Formula, Space group, System, Method, Result, measured
orthorhombic MoPbSn, "Ima2, #46", -, hybrid DFT (HSE06), mean atomic volume 21.3 Å³/atom, -
tetragonal Pt5ScTi4, "P4/mmm, #123", -, DFT (r2SCAN), reflectance at 450 nm 47 %; reflectance at 550 nm 54 %; reflectance at 633 nm 59 %; reflectance at 650 nm 60 %, -
RuAl2, I4/mmm, -, hybrid DFT (HSE06), theoretical largest eigenvalue gap in the neighborhood of the Fermi level 0.474 eV; theoretical highest occupied to lowest unoccupied eigenvalue gap 0.474 eV, "RuAl2 (Fddd): band gap 0.3 eV (polycrystal, 95% dense, Arrhenius fit of resistivity above 500 K)"
TiNi6Cu, P4/mmm, -, DFT (r2SCAN), log-log slope of magnetic moment versus volume 1.73; bulk modulus B 207 GPa, -
orthorhombic CoFeIrNb, "Pmmm, #47", -, DFT (r2SCAN), site-projected magnetic moment of Nb -0.43 μB; site-projected magnetic moment of Fe 2.53 μB; site-projected magnetic moment of Co 1.03 μB; site-projected magnetic moment of Ir 0.03 μB, -
cubic BrCs4O12, "Im-3, #204", -, DFT (r2SCAN), volume magnetization μ_0M 0.090 T, -
cubic magnesium hexafluorostannate, "Fm-3m, #225", -, DFT (r2SCAN), bulk modulus K 82 GPa, -
orthorhombic ordered AlP0.5As0.5, "Pmc21, #26", at 2 GPa, hybrid DFT (HSE06), theoretical minimum direct band gap 2.483 eV, -
WFe4Pt, F-43m, -, DFT (r2SCAN), shear modulus μ 100 GPa; modulus of elasticity 258 GPa; Poisson's ratio 0.29; D_calc 13.2 g/cm^3; bulk modulus B 205 GPa; A^U 0.55, -
monoclinic NiO6PdY2, "P21/c, #14", at 600 K, r2SCAN+U, lattice thermal conductivity (κ_l) along [100] 2.5 W m⁻¹ K⁻¹; lattice thermal conductivity along the b axis 3.1 W m⁻¹ K⁻¹; lattice thermal conductivity κ_l in the c direction 2.6 W m⁻¹ K⁻¹, -
WZ indium(III) phosphide, -, -, r2SCAN and r2SCAN+rVV10, largest ω_LO among the polar modes 343 cm-1, InP (F-43m): zone-centre LO phonon 348 cm⁻¹ (300 K)
CaCl2O4, -, "point defect Va_Ca (q = 0) in a sheet, 28-atom cell", r2SCAN+rVV10, theoretical largest eigenvalue gap in the neighborhood of the Fermi level 3.211 eV; theoretical highest occupied to lowest unoccupied eigenvalue gap 0.000 eV, -
orthorhombic Co2FeMnP2, "Pmc21, #26", -, r2SCAN+SOC, m_orb(Fe) for M ∥ b 0.005 μB, -
Bi6WO12, R-3, -, DFT-PBEsol, wavenumber of the lowest-lying optical phonon at the Brillouin zone centre (negative if imaginary) 67.36 cm-1; ε_∞ (isotropic average) 7.137; mean long-wavelength refractive index 2.672; extraordinary minus ordinary refractive index -0.085, -
tetragonal Ga4MoRu5, "P4/mmm, #123", -, DFT (r2SCAN), single-crystal elastic constant C11 313 GPa; single-crystal elastic constant C12 187 GPa; single-crystal elastic constant C13 201 GPa; single-crystal elastic constant C33 337 GPa; single-crystal elastic constant C44 124 GPa; single-crystal elastic constant C66 134 GPa, -
monoclinic Au4Sb2Sr3, "C2/m, #12", -, r2SCAN+rVV10, absorptive part of the interband relative permittivity at 0.5 eV 19; absorptive part of the interband relative permittivity at 0.75 eV 11; absorptive part of the interband relative permittivity at 1 eV 8.6; absorptive part of the interband relative permittivity at 1.25 eV 7.6; absorptive part of the interband relative permittivity at 1.5 eV 7.8; absorptive part of the interband relative permittivity at 2 eV 19, -
hexagonal GaPt2Ta, "P63/mmc, #194", -, DFT (r2SCAN), electronic density of states N(E_F) with SO coupling 0.56 per eV per atom, -
cubic nickel dioxide, "Pa-3, #205", -, r2SCAN+U, D_calc 5.53 g/cm^3, -
β-mercuric sulfide, "F-43m, #216", -, DFT (r2SCAN), heat of formation -0.21 eV/atom, "formation enthalpy -53.6 kJ/mol (black, cubic)"
tetragonal CTiZnZr2, "P4/mmm, #123", -, DFT (r2SCAN), σ_abs/V for a small spherical nanoparticle in water at λ = 400–700 nm 12 μm²/μm³; σ_abs/V for a small spherical nanoparticle in water at λ = 700–1350 nm 4.3 μm²/μm³, -
trigonal F6H8N2Sn, "P-3m1, #164", -, hybrid DFT (HSE06), theoretical direct band gap 7.85 eV; theoretical band-gap energy (incl. SOC) 7.85 eV; theoretical smallest direct gap including spin–orbit coupling (SOC) 7.85 eV, -
rhombohedral Mn2SSe2, "R-3m, #166", -, r2SCAN+rVV10, log-log slope of magnetic moment versus volume 0.16; bulk modulus B 37.7 GPa, -
monoclinic Ag6CaSc, "C2/m, #12", -, DFT (r2SCAN), n(Sc 3d) per atom summed over filled states 1.9; Sc 3d-band center vs. E_F (occupied states) -2.03 eV; n(Ag 4d) per atom summed over filled states 9.8; Ag 4d-band center vs. E_F (occupied states) -5.04 eV, -
monoclinic La2RhSn2, "C2/m, #12", -, DFT (r2SCAN), unscreened free-electron (Drude) plasma energy 2.38 eV; lowest principal unscreened plasma frequency 1.54 eV; first (lowest) plasmon energy 12.88 eV; solar absorptivity of the opaque material 50 %; luminous transmittance T_lum for a 10 nm thin film 28 %; bandwidth of hyperbolic dispersion 0.00 eV, -